First-principles data

crystal; space group; measured; method; result
Co3Ag3Sb4; Pm; -; PET-OMat, harmonic, on a structure that the potential relaxed and DFT didn't; "MLIP-predicted lowest ω_opt(Γ) (< 0 if imaginary) 12 1/cm; ML-potential frequency of the top Gamma-point phonon excluding the LO shift 257 1/cm; phonon ω_min over cell-doubling q (ML potential, < 0 if imaginary) 5 1/cm; frequency of the most unstable phonon mode with a machine-learned interatomic potential (negative, or 0 if all modes are stable) 0 1/cm; highest phonon wavenumber calculated with a machine-learning force field 257 1/cm; average vibrational frequency calculated with a machine-learned force field 134 1/cm"
Li5Mg2Nb5Ag6Sn2; P4/mmm; -; a learned potential, harmonic, on a structure that the potential relaxed and DFT didn't; "MLIP-predicted lowest ω_opt(Γ) (< 0 if imaginary) 22 1/cm; ML-potential frequency of the top Gamma-point phonon excluding the LO shift 369 1/cm; phonon ω_min over cell-doubling q (ML potential, < 0 if imaginary) -15 1/cm; frequency of the most unstable phonon mode with a machine-learned interatomic potential (negative, or 0 if all modes are stable) -15 1/cm; highest phonon wavenumber calculated with a machine-learning force field 379 1/cm"
cinnabar-type HgSe; P3221; HgSe (F-43m): highest zone-centre phonon = 133 cm⁻¹ (90 K, Raman scattering); a learned potential, harmonic, on a structure that the potential relaxed and DFT didn't; "MLIP-predicted lowest ω_opt(Γ) (< 0 if imaginary) 30 1/cm; ML-potential frequency of the top Gamma-point phonon excluding the LO shift 228 1/cm; phonon ω_min over cell-doubling q (ML potential, < 0 if imaginary) 20 1/cm; frequency of the most unstable phonon mode with a machine-learned interatomic potential (negative, or 0 if all modes are stable) 0 1/cm; highest phonon wavenumber calculated with a machine-learning force field 240 1/cm; average vibrational frequency calculated with a machine-learned force field 107 1/cm"
monoclinic MgTi2O5; Cc, #9; MgTi2O5 (alloy, Cmcm): highest zone-centre phonon = 782.5 cm⁻¹ (Raman); a learned potential, harmonic, on a structure that the potential relaxed and DFT didn't; "MLIP-predicted lowest ω_opt(Γ) (< 0 if imaginary) 126 1/cm; ML-potential frequency of the top Gamma-point phonon excluding the LO shift 807 1/cm; phonon ω_min over cell-doubling q (ML potential, < 0 if imaginary) 85 1/cm; frequency of the most unstable phonon mode with a machine-learned interatomic potential (negative, or 0 if all modes are stable) 0 1/cm; highest phonon wavenumber calculated with a machine-learning force field 948 1/cm; average vibrational frequency calculated with a machine-learned force field 409 1/cm"
rhombohedral Ga; R-3m, #166; Ga (Cmce): highest zone-centre phonon = 246 cm⁻¹ (Raman scattering); PET-MAD, harmonic, on a structure that the potential relaxed and DFT didn't; "MLIP-predicted lowest ω_opt(Γ) (< 0 if imaginary) 111 1/cm; ML-potential frequency of the top Gamma-point phonon excluding the LO shift 182 1/cm; phonon ω_min over cell-doubling q (ML potential, < 0 if imaginary) 24 1/cm; frequency of the most unstable phonon mode with a machine-learned interatomic potential (negative, or 0 if all modes are stable) 0 1/cm; highest phonon wavenumber calculated with a machine-learning force field 201 1/cm; average vibrational frequency calculated with a machine-learned force field 119 1/cm"
cubic CsPF6; F-43m, #216; -; a learned potential, harmonic, on a structure that the potential relaxed and DFT didn't; "MLIP-predicted lowest ω_opt(Γ) (< 0 if imaginary) 63 1/cm; ML-potential frequency of the top Gamma-point phonon excluding the LO shift 859 1/cm; phonon ω_min over cell-doubling q (ML potential, < 0 if imaginary) 14 1/cm; frequency of the most unstable phonon mode with a machine-learned interatomic potential (negative, or 0 if all modes are stable) 0 1/cm; highest phonon wavenumber calculated with a machine-learning force field 914 1/cm; average vibrational frequency calculated with a machine-learned force field 381 1/cm"
monoclinic BaLaMnF7; P21/c, #14; -; PET-OMat, harmonic, on a structure that the potential relaxed and DFT didn't; "MLIP-predicted lowest ω_opt(Γ) (< 0 if imaginary) 26 1/cm; ML-potential frequency of the top Gamma-point phonon excluding the LO shift 422 1/cm; phonon ω_min over cell-doubling q (ML potential, < 0 if imaginary) 25 1/cm; frequency of the most unstable phonon mode with a machine-learned interatomic potential (negative, or 0 if all modes are stable) 0 1/cm; highest phonon wavenumber calculated with a machine-learning force field 440 1/cm; average vibrational frequency calculated with a machine-learned force field 207 1/cm"
orthorhombic Zr2TiN4; Pnma, #62; -; PET-MAD, harmonic, on a structure that the potential relaxed and DFT didn't; "MLIP-predicted lowest ω_opt(Γ) (< 0 if imaginary) 59 1/cm; ML-potential frequency of the top Gamma-point phonon excluding the LO shift 730 1/cm; phonon ω_min over cell-doubling q (ML potential, < 0 if imaginary) 44 1/cm; frequency of the most unstable phonon mode with a machine-learned interatomic potential (negative, or 0 if all modes are stable) 0 1/cm; highest phonon wavenumber calculated with a machine-learning force field 732 1/cm; average vibrational frequency calculated with a machine-learned force field 387 1/cm"